rhombohedral Au3Rb2FrSb2 [R-3m]
functional: r2SCAN+rVV10
vibrational contribution to the entropy at 50 K: 131.2 J/(mol K)
vibrational contribution to the entropy at 100 K: 241.6 J/(mol K)
vibrational contribution to the entropy at 200 K: 370.4 J/(mol K)
vibrational contribution to the entropy at 298 K: 448.8 J/(mol K)
vibrational contribution to the entropy at 600 K: 587.2 J/(mol K)
vibrational contribution to the entropy at 1000 K: 688.8 J/(mol K)

amorphous (HfO2)0.71(Al2O3)0.29
functional: r2SCAN+rVV10
remark: a learned potential made the glass
phonon contribution to the entropy at room temperature: 2.08 k_B per atom
ZPVE: 77.1 meV/atom

monoclinic In2Te2Se [Cc]
functional: r2SCAN+rVV10
vibrational contribution to the entropy at 50 K: 48.0 J/(mol K)
vibrational contribution to the entropy at 100 K: 104.0 J/(mol K)
vibrational contribution to the entropy at 200 K: 179.5 J/(mol K)
vibrational contribution to the entropy at 298 K: 226.5 J/(mol K)
vibrational contribution to the entropy at 600 K: 312.5 J/(mol K)
vibrational contribution to the entropy at 1000 K: 376.0 J/(mol K)

tetragonal ZnHgS2 [P-4m2]
functional: r2SCAN
constant-volume heat capacity (Cv, 50 K): 34.4 J/(mol K)
constant-volume heat capacity (Cv, 100 K): 59.2 J/(mol K)
constant-volume heat capacity (Cv, 200 K): 84.4 J/(mol K)
constant-volume heat capacity (Cv, 298 K): 92.0 J/(mol K)
constant-volume heat capacity (Cv, 600 K): 97.6 J/(mol K)
constant-volume heat capacity (Cv, 1000 K): 99.2 J/(mol K)

tetragonal Pd2CaP2 [P4/nmm]
functional: r2SCAN
distance to the convex hull: 94 meV/atom
crystal binding energy relative to isolated atoms: 4.24 eV per atom
DOS at E_F: 0.40 per eV per atom
unenhanced Sommerfeld coefficient γ: 4.70 mJ/(mol K²)
density ρ: 6.07 g cm⁻³
measured: Pd2CaP2 (I4/mmm): Sommerfeld coefficient = 6.2 mJ/(mol K²) (by low-temperature heat capacity, on a single crystal)

Fe2Ru2Ir5 [C2/m]
functional: r2SCAN
distance to the convex hull: 85 meV/atom
crystal binding energy relative to isolated atoms: 6.42 eV per atom
DOS at E_F: 0.75 per eV per atom
unenhanced Sommerfeld coefficient γ: 16.02 mJ/(mol K²)
density ρ: 17.26 g cm⁻³
SOC-corrected formation energy: -0.036 eV per atom

Mg3Ag4Al [I4/mmm]
functional: r2SCAN
distance to the convex hull: 0.0 meV/atom
crystal binding energy relative to isolated atoms: 2.71 eV per atom
DOS at E_F: 0.21 per eV per atom
unenhanced Sommerfeld coefficient γ: 4.00 mJ/(mol K²)
density ρ: 6.33 g cm⁻³

monoclinic GeNbSi2C3Sn [Cm]
functional: PBEsol+DMFT
electronic heat capacity coefficient: 14.120 mJ/(mol K²)

tetragonal PtPdMgSc [P4mm]
functional: r2SCAN
distance to the convex hull: 28 meV/atom
crystal binding energy relative to isolated atoms: 4.87 eV per atom
DOS at E_F: 0.44 per eV per atom
unenhanced Sommerfeld coefficient γ: 4.12 mJ/(mol K²)
density ρ: 9.17 g cm⁻³
SOC-corrected formation energy: -0.972 eV per atom

hexagonal Al3IrSc3Ge2 [P-62m]
functional: r2SCAN
distance to the convex hull: 0.0 meV/atom
crystal binding energy relative to isolated atoms: 5.15 eV per atom
DOS at E_F: 0.27 per eV per atom
unenhanced Sommerfeld coefficient γ: 5.76 mJ/(mol K²)
density ρ: 5.86 g cm⁻³
SOC-corrected formation energy: -0.957 eV per atom

Pt2Ni [I41/amd], (001) surface, 17.1 Å film
functional: PBEsol+DMFT
electronic heat capacity coefficient: 27.021 mJ/(mol K²)

tetragonal Ca2Ba2Sb2O [I4/mmm]
functional: r2SCAN+rVV10
constant-volume heat capacity (Cv, 50 K): 70.0 J/(mol K)
constant-volume heat capacity (Cv, 100 K): 124.6 J/(mol K)
constant-volume heat capacity (Cv, 200 K): 157.5 J/(mol K)
constant-volume heat capacity (Cv, 298 K): 166.6 J/(mol K)
constant-volume heat capacity (Cv, 600 K): 172.2 J/(mol K)
constant-volume heat capacity (Cv, 1000 K): 173.6 J/(mol K)

WIrP [Pnma]
functional: r2SCAN
distance to the convex hull: 189 meV/atom
crystal binding energy relative to isolated atoms: 6.48 eV per atom
DOS at E_F: 0.14 per eV per atom
unenhanced Sommerfeld coefficient γ: 1.02 mJ/(mol K²)
density ρ: 16.19 g cm⁻³
SOC-corrected formation energy: -0.287 eV per atom

monoclinic VTi2S4 [C2/m]
functional: r2SCAN
distance to the convex hull: 0.0 meV/atom
crystal binding energy relative to isolated atoms: 5.25 eV per atom
DOS at E_F: 0.31 per eV per atom
unenhanced Sommerfeld coefficient γ: 5.18 mJ/(mol K²)
density ρ: 3.82 g cm⁻³

tetragonal Ga4V2Mg [I4/mmm]
functional: PBEsol+DMFT
electronic heat capacity coefficient: 14.525 mJ/(mol K²)

monoclinic Fe3Mg2O8 [C2/m]
functional: r2SCAN+U
distance to the convex hull: 155 meV/atom
DOS at E_F: 0.17 per eV per atom
unenhanced Sommerfeld coefficient γ: 5.2 mJ/(mol K²)
density ρ: 4.20 g cm⁻³

tetragonal Al2ZnSe4 [I-4]
functional: r2SCAN
vibrational contribution to the entropy at 50 K: 26.6 J/(mol K)
vibrational contribution to the entropy at 100 K: 79.1 J/(mol K)
vibrational contribution to the entropy at 200 K: 164.5 J/(mol K)
vibrational contribution to the entropy at 298 K: 225.4 J/(mol K)
vibrational contribution to the entropy at 600 K: 340.9 J/(mol K)
vibrational contribution to the entropy at 1000 K: 429.1 J/(mol K)

rhombohedral Cr3V3Sb2 [R32], with the lattice vectors of V3Mo3Sb2
functional: PBEsol+DMFT
electronic heat capacity coefficient: 33.888 mJ/(mol K²)

tetragonal PtIr9Rh2 [P4/mmm]
functional: r2SCAN
distance to the convex hull: 42 meV/atom
crystal binding energy relative to isolated atoms: 6.70 eV per atom
DOS at E_F: 1.07 per eV per atom
unenhanced Sommerfeld coefficient γ: 30.2 mJ/(mol K²)
density ρ: 20.76 g cm⁻³
SOC-corrected formation energy: 0.013 eV per atom

trigonal Pt3PdCo2 [P-3m1]
functional: r2SCAN
distance to the convex hull: 47 meV/atom
crystal binding energy relative to isolated atoms: 5.19 eV per atom
DOS at E_F: 0.80 per eV per atom
unenhanced Sommerfeld coefficient γ: 11.28 mJ/(mol K²)
density ρ: 15.92 g cm⁻³
SOC-corrected formation energy: -0.077 eV per atom

tetragonal SnIrMg [P4/nmm]
functional: r2SCAN
distance to the convex hull: 17 meV/atom
crystal binding energy relative to isolated atoms: 4.42 eV per atom
DOS at E_F: 0.39 per eV per atom
unenhanced Sommerfeld coefficient γ: 2.73 mJ/(mol K²)
density ρ: 9.50 g cm⁻³
SOC-corrected formation energy: -0.371 eV per atom

trigonal RhPtBaO6 [P312]
functional: r2SCAN
vibrational contribution to the entropy at 50 K: 23.4 J/(mol K)
vibrational contribution to the entropy at 100 K: 61.2 J/(mol K)
vibrational contribution to the entropy at 200 K: 134.1 J/(mol K)
vibrational contribution to the entropy at 298 K: 196.2 J/(mol K)
vibrational contribution to the entropy at 600 K: 331.2 J/(mol K)
vibrational contribution to the entropy at 1000 K: 441.0 J/(mol K)

monoclinic Mo2Hf2C3 [C2/m], (110) surface plane, thickness t = 9.0 Å
functional: PBEsol+DMFT
electronic heat capacity coefficient: 9.401 mJ/(mol K²)

Ba2Pt7In12 [P-6]
functional: r2SCAN
distance to the convex hull: 25 meV/atom
crystal binding energy relative to isolated atoms: 4.13 eV per atom
DOS at E_F: 0.35 per eV per atom
unenhanced Sommerfeld coefficient γ: 17.2 mJ/(mol K²)
density ρ: 10.76 g cm⁻³
SOC-corrected formation energy: -0.650 eV per atom

T′-phase CuPr2O4
functional: r2SCAN
vibrational contribution to the entropy at 50 K: 10.5 J/(mol K)
vibrational contribution to the entropy at 100 K: 41.3 J/(mol K)
vibrational contribution to the entropy at 200 K: 107.8 J/(mol K)
vibrational contribution to the entropy at 298 K: 161.7 J/(mol K)
vibrational contribution to the entropy at 600 K: 272.3 J/(mol K)
vibrational contribution to the entropy at 1000 K: 359.1 J/(mol K)

hexagonal Al6Ag4Ca [P-6m2]
functional: r2SCAN
distance to the convex hull: 38 meV/atom
crystal binding energy relative to isolated atoms: 3.34 eV per atom
DOS at E_F: 0.32 per eV per atom
unenhanced Sommerfeld coefficient γ: 8.4 mJ/(mol K²)
density ρ: 5.22 g cm⁻³

orthorhombic Rh5Hf2P [Pbam]
functional: r2SCAN
distance to the convex hull: 1 meV/atom
crystal binding energy relative to isolated atoms: 6.36 eV per atom
DOS at E_F: 0.06 per eV per atom
unenhanced Sommerfeld coefficient γ: 1.20 mJ/(mol K²)
density ρ: 12.68 g cm⁻³
SOC-corrected formation energy: -0.948 eV per atom

tetragonal Bi2CuLa [P4/nmm]
functional: r2SCAN+rVV10
distance to the convex hull: 14 meV/atom
crystal binding energy relative to isolated atoms: 4.02 eV per atom
DOS at E_F: 0.31 per eV per atom
unenhanced Sommerfeld coefficient γ: 2.96 mJ/(mol K²)
density ρ: 9.77 g cm⁻³
SOC-corrected formation energy: -0.637 eV per atom

WCr8 [I4/mmm]
functional: r2SCAN
distance to the convex hull: 74 meV/atom
crystal binding energy relative to isolated atoms: 3.91 eV per atom
DOS at E_F: 0.15 per eV per atom
unenhanced Sommerfeld coefficient γ: 3.24 mJ/(mol K²)
density ρ: 8.39 g cm⁻³
SOC-corrected formation energy: 0.077 eV per atom

cubic Ir7Ho4Ge6 [Im-3m]
functional: r2SCAN
remark: 4f levels left out
distance to the convex hull: 0.0 meV/atom
DOS at E_F: 0.30 per eV per atom
unenhanced Sommerfeld coefficient γ: 11.9 mJ/(mol K²)
density ρ: 14.04 g cm⁻³
SOC-corrected formation energy: -0.964 eV per atom

WNi2 [P6/mmm]
functional: PBEsol
entropy (298.15 K): 90.66 J/(mol K)

MoPt2-type VPt2 [Immm], +2% biaxial strain in the (001) plane
functional: PBEsol+DMFT
electronic heat capacity coefficient: 6.834 mJ/(mol K²)